DFT results

Compound  Space group  System  Method  Result  observed
scheelite-type yttrium orthoarsenate (YAsO4)  -  -  first-order quasi-harmonic phonons in HSE06 (with r²SCAN's k-mesh correction)  mean linear thermal expansion at 300 K by HSE06 7.1 10⁻⁶/K; mean linear thermal expansion from 300 to 1000 K by HSE06 8.4 10⁻⁶/K; mean Grüneisen parameter at 300 K by HSE06 1.25; thermal pressure coefficient at 300 K by HSE06 3.20 MPa/K; Reuss bulk modulus at 300 K by HSE06 147.0 GPa; heat capacity at constant pressure at 300 K by HSE06 108.6 J/(mol K)  bulk modulus 149 GPa (powder, 295 K, synchrotron XRD in a diamond-anvil cell); YAsO4 (I41/amd): heat capacity 120.75 J/(mol K) (single crystal, 298.15 K)
Al1 Ge1 Sc1  Pnma  -  r2SCAN meta-GGA  energy above hull 52 meV/atom; cohesive energy 4.42 eV/atom; states at Fermi level 0.33 per eV per atom; unenhanced Sommerfeld coefficient 2.31 mJ/(mol K²); density 4.50 g/cm³  -
Ag1 Zn1  Cm  -  r2SCAN meta-GGA  energy above hull 12 meV/atom; cohesive energy 2.21 eV/atom; states at Fermi level 0.22 per eV per atom; unenhanced Sommerfeld coefficient 1.04 mJ/(mol K²); density 9.25 g/cm³  -
Fe1 Hf3 Ir2  P4/mmm  -2.4% biaxial strain in the (001) plane  PBEsol+DMFT  electronic heat capacity coefficient γ 19.896 mJ/(mol K²)  -
Cs3AsO4 (cesium orthoarsenate)  Pnma  -  r2SCAN meta-GGA  vibrational entropy (50 K) 60.0 J/(mol K); vibrational entropy (100 K) 129.6 J/(mol K); vibrational entropy (200 K) 222.4 J/(mol K); vibrational entropy (298 K) 285.6 J/(mol K); vibrational entropy (600 K) 410.4 J/(mol K); vibrational entropy (1000 K) 508.8 J/(mol K)  Cs3AsO4 (phase not stated): standard entropy 283.59 J/(mol K) (298.15 K)
IrRhAl2  Fm-3m  -  PBEsol+DMFT  electronic heat capacity coefficient γ 3.484 mJ/(mol K²)  -
Cr3 Ge2 W3  R32  -  PBEsol+DMFT  electronic heat capacity coefficient γ 15.008 mJ/(mol K²)  -
BaCdP2O7 (barium cadmium diphosphate)  P-1  -  r2SCAN meta-GGA  vibrational entropy (50 K) 23 J/(mol K); vibrational entropy (100 K) 70 J/(mol K); vibrational entropy (200 K) 154 J/(mol K); vibrational entropy (298 K) 221 J/(mol K); vibrational entropy (600 K) 372 J/(mol K); vibrational entropy (1000 K) 499 J/(mol K)  -
Co5 Si1  Cmmm  -  r2SCAN meta-GGA  energy above hull 74 meV/atom; cohesive energy 4.80 eV/atom; states at Fermi level 0.60 per eV per atom; unenhanced Sommerfeld coefficient 8.52 mJ/(mol K²); density 8.23 g/cm³  -
Al1 Ba2 Pt2  R-3m  -  r²SCAN+rVV10  energy above hull 61 meV/atom; cohesive energy 4.90 eV/atom; states at Fermi level 0.55 per eV per atom; unenhanced Sommerfeld coefficient 6.45 mJ/(mol K²); density 7.25 g/cm³; formation energy with spin-orbit coupling -0.783 eV/atom  -
Cu1 F6 Rb2 Zn1  P4/mmm  -  r2SCAN meta-GGA  energy above hull 22 meV/atom; cohesive energy 3.79 eV/atom; states at Fermi level 0.11 per eV per atom; unenhanced Sommerfeld coefficient 2.7 mJ/(mol K²); density 5.02 g/cm³  -
Co9 Ga2 Zn1  P4/mmm  -1.5% biaxial strain in the (001) plane  PBEsol+DMFT  electronic heat capacity coefficient γ 150.4 mJ/(mol K²)  -